First-principles data

AFQMC on the volume (with the RPA's size correction and r²SCAN's curve) gives Sr2TeF2 (I4/mmm, no. 139) an auxiliary-field QMC bulk modulus B of 51.5 GPa and a V_0 (AFQMC) of 22.69 Å3/atom.

AFQMC on the volume (with the RPA's size correction) predicts that T2-Al2MgC2 has an auxiliary-field QMC bulk modulus B of 138 GPa, a V_0 (AFQMC) of 11.48 Å3/atom and an AFQMC volume correction of 0.7 %. Measurements on it find a volume of 11.49 Å³/atom (298 K, diffraction).